VNb2Ti2B6 (space group No. 65) by r2SCAN => E above hull 104 meV per atom, E_coh 6.68 eV atom⁻¹, DOS(E_F) 0.21 per eV per atom, unenhanced Sommerfeld coefficient γ 5.4 mJ/(mol K²), crystal density 5.93 g cm⁻³
Y4MgZn2Ga (space group R-3m) by r2SCAN => E above hull 36 meV per atom, E_coh 3.39 eV atom⁻¹, DOS(E_F) 0.80 per eV per atom, unenhanced Sommerfeld coefficient γ 15.04 mJ/(mol K²), crystal density 5.06 g cm⁻³
Tl4PoO (space group No. 11) by r2SCAN+rVV10 => E above hull 42 meV per atom, E_coh 2.87 eV atom⁻¹, DOS(E_F) 0.019 per eV per atom, unenhanced Sommerfeld coefficient γ 0.24 mJ/(mol K²), crystal density 9.38 g cm⁻³, ΔH_f (incl. SOC) -0.341 eV atom⁻¹
Cs2Mn3InF12 (space group R-3m) by r2SCAN+U => E above hull 0.0 meV per atom, DOS(E_F) 0.015 per eV per atom, unenhanced Sommerfeld coefficient γ 0.5 mJ/(mol K²), crystal density 4.12 g cm⁻³
WPuC2 (space group No. 62) by r2SCAN => E above hull 0.0 meV per atom, E_coh 6.90 eV atom⁻¹, DOS(E_F) 0.20 per eV per atom, unenhanced Sommerfeld coefficient γ 1.92 mJ/(mol K²), crystal density 14.37 g cm⁻³, ΔH_f (incl. SOC) -0.325 eV atom⁻¹
Rh3Zn2Sb (space group P-3m1) by r2SCAN => E above hull 32 meV per atom, E_coh 4.11 eV atom⁻¹, DOS(E_F) 0.45 per eV per atom, unenhanced Sommerfeld coefficient γ 6.42 mJ/(mol K²), crystal density 10.71 g cm⁻³, ΔH_f (incl. SOC) -0.473 eV atom⁻¹
Ga9Pd3Y2 (space group No. 15) by r2SCAN => E above hull 21 meV per atom, E_coh 3.92 eV atom⁻¹, DOS(E_F) 0.42 per eV per atom, unenhanced Sommerfeld coefficient γ 13.9 mJ/(mol K²), crystal density 7.79 g cm⁻³
Sc4LaS6 (space group No. 63) by r2SCAN => E above hull 15 meV per atom, E_coh 5.68 eV atom⁻¹, DOS(E_F) 0.36 per eV per atom, unenhanced Sommerfeld coefficient γ 9.3 mJ/(mol K²), crystal density 3.88 g cm⁻³
GaIn6Mg10 (space group No. 162) by r2SCAN => E above hull 59 meV per atom, E_coh 2.10 eV atom⁻¹, DOS(E_F) 0.42 per eV per atom, unenhanced Sommerfeld coefficient γ 16.8 mJ/(mol K²), crystal density 4.28 g cm⁻³
Zn2Au2YLa2Si4 (space group No. 71) by r2SCAN => E above hull 79 meV per atom, E_coh 4.36 eV atom⁻¹, DOS(E_F) 0.37 per eV per atom, unenhanced Sommerfeld coefficient γ 9.7 mJ/(mol K²), crystal density 7.41 g cm⁻³, ΔH_f (incl. SOC) -0.697 eV atom⁻¹
SnInMg (space group No. 10) by r2SCAN => E above hull 99 meV per atom, E_coh 2.49 eV atom⁻¹, DOS(E_F) 0.43 per eV per atom, unenhanced Sommerfeld coefficient γ 3.06 mJ/(mol K²), crystal density 5.82 g cm⁻³, ΔH_f (incl. SOC) -0.032 eV atom⁻¹
BiBa7Se5 (space group No. 63) by r2SCAN+rVV10 => E above hull 27 meV per atom, E_coh 4.49 eV atom⁻¹, DOS(E_F) 0.13 per eV per atom, unenhanced Sommerfeld coefficient γ 3.9 mJ/(mol K²), crystal density 5.15 g cm⁻³, ΔH_f (incl. SOC) -2.050 eV atom⁻¹
Mg2Cu7Al12 (space group P-6) by r2SCAN => E above hull 78 meV per atom, E_coh 3.65 eV atom⁻¹, DOS(E_F) 0.25 per eV per atom, unenhanced Sommerfeld coefficient γ 12.4 mJ/(mol K²), crystal density 4.35 g cm⁻³
GaIrCoNb (space group No. 119) by r2SCAN => E above hull 80 meV per atom, E_coh 5.69 eV atom⁻¹, DOS(E_F) 0.24 per eV per atom, unenhanced Sommerfeld coefficient γ 2.32 mJ/(mol K²), crystal density 12.29 g cm⁻³, ΔH_f (incl. SOC) -0.407 eV atom⁻¹
Pu6P5Cl (space group C2/m) by r2SCAN => E above hull 0.0 meV per atom, E_coh 4.74 eV atom⁻¹, DOS(E_F) 0.86 per eV per atom, unenhanced Sommerfeld coefficient γ 24.4 mJ/(mol K²), crystal density 9.70 g cm⁻³, ΔH_f (incl. SOC) -1.592 eV atom⁻¹
YCu (space group Pm-3m) by r2SCAN => E above hull 21 meV per atom, E_coh 4.23 eV atom⁻¹, DOS(E_F) 0.53 per eV per atom, unenhanced Sommerfeld coefficient γ 2.52 mJ/(mol K²), crystal density 6.10 g cm⁻³
ZnMg2Ca (space group No. 63) by r2SCAN => E above hull 64 meV per atom, E_coh 1.86 eV atom⁻¹, DOS(E_F) 0.52 per eV per atom, unenhanced Sommerfeld coefficient γ 4.96 mJ/(mol K²), crystal density 2.62 g cm⁻³
GaMn6CrN2 (space group No. 123) by r2SCAN => E above hull 7 meV per atom, E_coh 3.91 eV atom⁻¹, DOS(E_F) 0.32 per eV per atom, unenhanced Sommerfeld coefficient γ 7.6 mJ/(mol K²), crystal density 6.33 g cm⁻³
Zn3PdMg (space group No. 11) by r2SCAN => E above hull 86 meV per atom, E_coh 2.35 eV atom⁻¹, DOS(E_F) 0.23 per eV per atom, unenhanced Sommerfeld coefficient γ 2.70 mJ/(mol K²), crystal density 6.90 g cm⁻³
Ga3Ir4Mn (space group No. 139) by r2SCAN => E above hull 0.0 meV per atom, E_coh 5.52 eV atom⁻¹, DOS(E_F) 0.18 per eV per atom, unenhanced Sommerfeld coefficient γ 3.44 mJ/(mol K²), crystal density 15.48 g cm⁻³, ΔH_f (incl. SOC) -0.463 eV atom⁻¹
BiIrY (space group No. 189) by r2SCAN => E above hull 112 meV per atom, E_coh 5.21 eV atom⁻¹, DOS(E_F) 0.53 per eV per atom, unenhanced Sommerfeld coefficient γ 3.75 mJ/(mol K²), crystal density 12.11 g cm⁻³, ΔH_f (incl. SOC) -0.641 eV atom⁻¹
Mg5YCa2 (space group No. 139) by r2SCAN => E above hull 62 meV per atom, E_coh 2.17 eV atom⁻¹, DOS(E_F) 0.70 per eV per atom, unenhanced Sommerfeld coefficient γ 13.20 mJ/(mol K²), crystal density 2.17 g cm⁻³
trinickel disulfide (Ni3S2) (space group No. 63) by r2SCAN => E above hull 137 meV per atom, E_coh 4.27 eV atom⁻¹, DOS(E_F) 0.50 per eV per atom, unenhanced Sommerfeld coefficient γ 5.85 mJ/(mol K²), crystal density 6.57 g cm⁻³; vs measured: Ni3S2 (R32): cohesive energy 4.3 eV per atom, Sommerfeld coefficient 8.1 mJ/(mol K²) (at low temperatures, by heat-pulse calorimetry); Ni3S2 (heazlewoodite, R32): density 5.82 g/cm³ (measured specific gravity, natural mineral)
GaRhCoY2 (space group No. 44) by r2SCAN => E above hull 67 meV per atom, E_coh 4.85 eV atom⁻¹, DOS(E_F) 0.55 per eV per atom, unenhanced Sommerfeld coefficient γ 6.50 mJ/(mol K²), crystal density 7.05 g cm⁻³